First-principles data

- Zr₃GeO₈ (space group #121): r2SCAN volume 11.0 Å^3/atom [lab value: volume = 10.91 Å³/atom (diffraction)]
- SmCrS₃ (space group #62): r2SCAN volume 18.8 Å^3/atom
- MoWO₆ (space group #11), 2:2 superlattice: PET-MAD-S 1.6 (machine-learned potential) volume 14.1 Å^3/atom
- LiGaAs (space group P63/mmc): r2SCAN volume 17.1 Å^3/atom
- L10 AuCu (space group P4/mmm): MACE-MPA-0 (machine-learned potential) volume 15.1 Å^3/atom [lab value: volume = 14.39 Å³/atom (diffraction)]
- InCr(BO₃)₂ (space group #148): r²SCAN+U volume 9.6 Å^3/atom
- skutterudite rhodium triphosphide: PBE volume 16.4 Å^3/atom
- HgTe (space group F-43m), at 8 GPa: LDA volume 29.4 Å^3/atom [lab value: HgTe (F-43m) at ambient pressure: volume = 33.70 Å³/atom (diffraction)]
- RuRhAgTi (space group F-43m): LDA volume 14.3 Å^3/atom
- Ca4AsPO (space group I4mm), 3 + 3 superlattice: PBEsol volume 21.7 Å^3/atom
- LiSrAs (space group #194): r²SCAN+rVV10 volume 23.5 Å^3/atom [lab value: LiSrAs (Pnma): volume = 23.13 Å³/atom (295 K, diffraction)]
- BC8 germanium: Tersoff (force field) volume 21.0 Å^3/atom [lab value: Ge (Fd-3m): volume = 22.63 Å³/atom (298 K, diffraction)]
- NaInSe2 (space group R-3m), +3.6% biaxial strain in the (0001) plane: PBE volume 26.5 Å^3/atom [lab value: unstrained NaInSe2 (R-3m): volume = 23.79 Å³/atom (diffraction)]
- Th₃Pd₃Sb₄ (space group #220): PBE volume 24.5 Å^3/atom
- cesium peroxide (space group #194): PET-OMAD-S (machine-learned potential) volume 24.2 Å^3/atom [lab value: CsO (Immm): volume = 26.11 Å³/atom (diffraction)]
- TaVBr6 (space group P-31m): r²SCAN+rVV10 volume 28.4 Å^3/atom
- RbAc₂CuTeSe₃ (space group #63): r2SCAN volume 33.3 Å^3/atom
- CsKAsP₂ (space group #69): r2SCAN volume 34.2 Å^3/atom
- Ta₂NbN₃ (space group #155): MACE-MPA-0 (machine-learned potential) volume 10.9 Å^3/atom
- barium zinc orthosilicate (space group #9): PBE volume 15.4 Å^3/atom
- CuCoO₂ delafossite: PBE volume 10.1 Å^3/atom [lab value: volume = 10.05 Å³/atom (diffraction)]
- Ca3Pd13Sb2 (space group I4/mmm): r2SCAN volume 17.8 Å^3/atom
- CdZn₂Sb₂ (space group #164): PBEsol volume 23.3 Å^3/atom
- AlB2P2As (space group I-4m2): r²SCAN+D4 volume 14.9 Å^3/atom
- CoAl2CrO6 (space group R3): PBE volume 9.0 Å^3/atom
- rocksalt sodium fluoride (space group #225), external pressure of 6 GPa: r²SCAN+rVV10 volume 10.9 Å^3/atom [lab value: NaF (Fm-3m) at ambient pressure: volume = 12.44 Å³/atom (303 K, diffraction)]
- Li₂InSn (space group #216): PBE volume 22.3 Å^3/atom
- delafossite copper scandium oxide (space group #166): PBEsol volume 12.6 Å^3/atom [lab value: volume = 12.75 Å³/atom (diffraction)]
- Al2AsP (space group P-4m2): PBE volume 22.2 Å^3/atom
- TaNbSe6 (space group P21/m): PBE volume 23.7 Å^3/atom
- Ca₂NiH₆ (space group #225): r2SCAN volume 9.5 Å^3/atom
- AcCBr (space group C2/m): r²SCAN+rVV10 volume 27.4 Å^3/atom